bismuth copper oxyselenide (BiCuOSe) [P4/nmm]; HSEsol; aggregate shear modulus 42.2 GPa; effective isotropic Young modulus Y 110 GPa; Poisson's ratio of a randomly oriented polycrystal 0.307; elastic tensor component C$_{11}$ 171 GPa; elastic tensor component C$_{12}$ 74.7 GPa; elastic tensor component C$_{13}$ 67.2 GPa [measured: Young's modulus = 76.5 GPa (tetragonal, ZrSiCuAs type), Poisson's ratio = 0.25 (298 K)]
Sc2RuAl4Ge2 [I4/mmm]; r2SCAN; EFG tensor eigenvalue V$_{zz}$ for Ge -1.22 ×10²¹ V/m²; Ge-site field-gradient asymmetry parameter 0.00; magnitude of the Ge quadrupole coupling constant 5.78 MHz; highest zero-field quadrupole resonance frequency of the Ge nuclei 0.964 MHz
La$_{2}$Zn$_{3}$Ge [Pmm2]; r2SCAN; 5d-projected local density of states at the Fermi level per eV per lanthanum atom 1.30; 4f-projected local density of states at the Fermi level per eV per lanthanum atom 0.081; 3d-projected local density of states at the Fermi level per eV per zinc atom 0.013; 4s-projected local density of states at the Fermi level per eV per germanium atom 0.012; 4p-projected local density of states at the Fermi level per eV per germanium atom 0.16
LiSrPuCl$_{6}$ [P$\bar{3}$1c]; r2SCAN+U; depth of the opposite-spin VBM below the overall VBM 1.77 eV; opposite-spin CBM relative to the overall CBM 1.66 eV
thallium arsenic selenide (Tl$_{3}$AsSe$_{3}$) [R3m]; r2SCAN; aggregate shear modulus 5.15 GPa; effective isotropic Young modulus Y 14.2 GPa; Poisson's ratio of a randomly oriented polycrystal 0.373; elastic tensor component C$_{11}$ 24.5 GPa; elastic tensor component C$_{12}$ 14.9 GPa; elastic tensor component C$_{44}$ 6.3 GPa [measured: C11 = 33.9 GPa (acoustic velocity), C44 = 8.15 GPa (acoustic velocity)]
Ti$_{5}$Ir$_{4}$Pd [P4/mmm]; r2SCAN; Bader volume averaged over Ti sites 9.3 Å3; Bader volume averaged over Ir sites 20.8 Å3; Bader volume averaged over Pd sites 20.5 Å3
HgHfS$_{2}$ [R3m]; HSE06; calculated smallest direct gap 0.76 eV; calculated SOC-corrected band gap 0.41 eV; calculated min. direct gap (incl. SOC) 0.76 eV
RuO$_{2}$(NO$_{2}$)(NO$_{3}$) [P$\bar{1}$]; r2SCAN+rVV10; net magnetization 0.00 μB per atom
NaBN2H6 [P21/c]; r2SCAN; mean vibrational wavenumber of the Na sublattice 157 cm-1; mean vibrational wavenumber of the B sublattice 652 cm-1; mean vibrational wavenumber of the N sublattice 598 cm-1; mean vibrational wavenumber of the H sublattice 1541 cm-1
Tl$_{3}$VSe$_{4}$ [I$\bar{4}$3m], Pb$_{Tl}$ defect; r2SCAN+rVV10 with HSE06 band edges; ZPL for capture of a valence-band hole (initial charge state 0) 1.48 eV; lattice reorganization energy λ (h⁺ capture, initial q = 0) 0.20 eV; mean energy of the phonons coupled to hole capture by a centre of charge 0 23 meV; S (Huang–Rhys, lower bound) for h⁺ capture at q = 0 8.6; classical barrier for nonradiative hole capture in charge state 0 2.07 eV; free-to-bound emission peak (radiative hole capture, initial q = 0) 1.28 eV
Cr23C6-type Co$_{23}$B$_{6}$; r2SCAN; real part of the relative permittivity at 633 nm -5.4; imaginary part of the dielectric function at 633 nm 23
CaRhIrSn$_{2}$ [P4/nmm]; r2SCAN; reflectivity for light of wavelength 450 nm 48 %; reflectivity for light of wavelength 550 nm 55 %; reflectivity for light of wavelength 633 nm 63 %; reflectivity for light of wavelength 650 nm 64 %
(CO$_{2}$)$_{2}$(SO$_{3}$) [P2$_{1}$]; r2SCAN+rVV10; net magnetization 0.00 μB per atom
C$_{5}$H$_{4}$N$_{2}$O$_{7}$U [P2$_{1}$/c]; r2SCAN+rVV10; K$_{0}$ 34 GPa
Cs2ZnO2 [Ibam]; GW (G0W0@r2SCAN); calculated E$_{g}$ 3.54 eV
Ga$_{2}$SnSe$_{4}$ [Cccm], free carriers (electrons); r2SCAN with spin–orbit coupling; thermopower S with 1e+18 carriers/cm³ at 900 K -686 μV K⁻¹; thermopower S with 1e+19 carriers/cm³ at 900 K -488 μV K⁻¹; thermopower S with 1e+20 carriers/cm³ at 900 K -294 μV K⁻¹; thermopower S with 1e+21 carriers/cm³ at 900 K -122 μV K⁻¹